Calculated properties

Ag<sub>2</sub>CdSiTeSe<sub>3</sub> (space group Cm), mobile electrons / HSE06 + spin-orbit coupling / highest power factor over relaxation time (with a coefficient of at least 100 microvolt per K, 900 K): 7.3 ×10¹⁰ W/(m K² s)
Ca<sub>2</sub>Pd<sub>3</sub>Sn<sub>5</sub> (space group Cmc2<sub>1</sub>) / r2SCAN meta-GGA / states at the Fermi level per eV per atom of its element (Ca 3d): 0.23 / states at the Fermi level per eV per atom of its element (Pd 4d): 0.14 / states at the Fermi level per eV per atom of its element (Sn 5s): 0.061 / states at the Fermi level per eV per atom of its element (Sn 5p): 0.30
Zr<sub>4</sub>GeAs (space group P4/mcc) / r2SCAN meta-GGA / permittivity at 633 nm (ε1): 1.8 / permittivity at 633 nm (ε2): 21
LaRh<sub>2</sub>ZnSi (space group P4/nmm) / r2SCAN meta-GGA / resistivity times mean free path along worst axis: 21.1 ×10⁻¹⁶ Ω m²
melt-quenched amorphous O-Al-Mg (28.6 at.% Al and 14.3 at.% Mg, balance O), niobium substituting for aluminum / HSE06 hybrid DFT (remark: this method failed its lab check; a learned potential made the glass) / standard deviation over sites of the transition level above valence band (+2/+1): 0.12 eV / standard deviation over sites of the transition level above valence band (+1/0): 0.08 eV / standard deviation over sites of the transition level above valence band (0/-1): 0.46 eV
Sc<sub>4</sub>Sb<sub>2</sub>PS (space group Cmmm) / GGA-PBEsol / formation energy: -1.28 eV per atom
diamond-cubic Ge, sulfur on a lattice site paired with antimony on a lattice site / HSE06 hybrid DFT (remark: at or just beyond a band edge in HSE06) / transition level above valence band (+1/-1): 0.75 eV / transition level below conduction band (+1/-1): 0.00 eV
Cd4OS3 (space group Pmn21), (010) surface, ending in Cd over S, from the bulk band edges / r2SCAN meta-GGA / surface electron affinity: 4.94 eV
Hg2Ge2Sb3P (space group C2) / r2SCAN+rVV10 / density: 6.86 g/cm³ / energy above competing phases: 96 meV/atom / cohesive energy: 2.60 eV/atom / states at Fermi level: 0.01 per eV per atom
phosgenite-type Pb<sub>2</sub>(CO<sub>3</sub>)Br<sub>2</sub> / r2SCAN meta-GGA / volume: 20.0 Å³ per atom [expt.: volume 19.67 Å³/atom (diffraction)]
RbC<sub>4</sub>O<sub>3</sub>SF<sub>9</sub> (space group P2<sub>1</sub>/c) / HSE06 hybrid DFT / theoretical band gap: 7.58 eV
EuRu2As2, (101) film, about 8 Å thick / PBEsol+U / net magnetic moment: 1.42 μB per atom
C<sub>6</sub>H<sub>7</sub>N<sub>3</sub>OS (space group P2<sub>1</sub>/c), at 3 GPa / r2SCAN+D3(BJ) / volume: 8.9 Å³ per atom [expt.: C6H7N3OS (P21/c) at ambient pressure: volume 10.88 Å³/atom (293 K, diffraction)]
Zr<sub>2</sub>PdS<sub>6</sub> (space group P-1) / HSE06+D3 / density: 4.218 g/cm³ / mean distance to the nearest neighbour: 2.317 Å / lattice constant a: 3.448 Å / lattice constant b: 5.968 Å / lattice constant c: 9.920 Å / mean distance from the Zr site to its 7 nearest neighbours: 2.619 Å
Ir2ZnAl (space group P4/mmm) / r2SCAN meta-GGA / superconducting temperature at other mu star (0.10): 0.00 K / superconducting temperature at other mu star (0.16): 0.00 K
HfTa<sub>4</sub>C<sub>5</sub> (space group I4/m) / r2SCAN meta-GGA / density: 14.10 g/cm³ / energy above competing phases: 3 meV/atom / cohesive energy: 8.41 eV/atom / states at Fermi level: 0.28 per eV per atom
CsGaBr<sub>3</sub> (space group P2<sub>1</sub>/c) / r2SCAN+rVV10 shifted to the HSE06 gap / refractive index at long wavelengths: 1.81 / electronic permittivity: 3.26 / refractive index at 589 nm: 1.85 / birefringence at long wavelengths: 0.028 / birefringence at 589 nm: 0.023 / Abbe number: 24
Sc2MgNi2 (space group Immm) / r2SCAN meta-GGA / reflectance (450 nm): 49 % / reflectance (550 nm): 51 % / reflectance (633 nm): 56 % / reflectance (650 nm): 55 %
InGa<sub>5</sub>NPBi<sub>4</sub> (space group Pmm2) / GGA-PBEsol / lowest optical phonon at the zone centre (negative if imaginary): 27.80 cm⁻¹
C<sub>18</sub>H<sub>6</sub>F<sub>6</sub>N<sub>2</sub>O<sub>4</sub> (space group P2<sub>1</sub>/c), chlorine substituting for fluorine, site 4e at 0.33 0.02 0.72, in equilibrium with the phases into which the crystal would decompose / r2SCAN+rVV10 with HSE06 band edges / formation energy with Fermi level at valence band top (charge 0): 0.85 eV
YBiSe3 (space group P21/m), F on Se's site, site 2e at 0.98 0.25 0.66, in the growth that favours it most / r2SCAN+rVV10 with HSE06 band edges (remark: further charges may be stable) / formation energy with Fermi level at valence band top (charge +1): -0.01 eV / formation energy with Fermi level at valence band top (charge 0): 1.47 eV / formation energy with Fermi level at valence band top (charge -1): 3.46 eV
Na<sub>3</sub>LuCl<sub>6</sub> (space group R-3) / TASK / theoretical band gap: 7.53 eV
YGe2 (space group P6/mmm) / AM05 / density of states within about 0.2 eV of the Fermi level: 0.476 states/eV per atom / mean Fermi velocity: 6.822 10⁵ m/s
ZrNbVN<sub>3</sub> (space group P-3m1) / r2SCAN meta-GGA / density: 7.383 g/cm³ / mean distance to the nearest neighbour: 2.161 Å / lattice constant a: 2.973 Å / lattice constant c: 16.29 Å / mean distance from the V site to its 6 nearest neighbours: 2.116 Å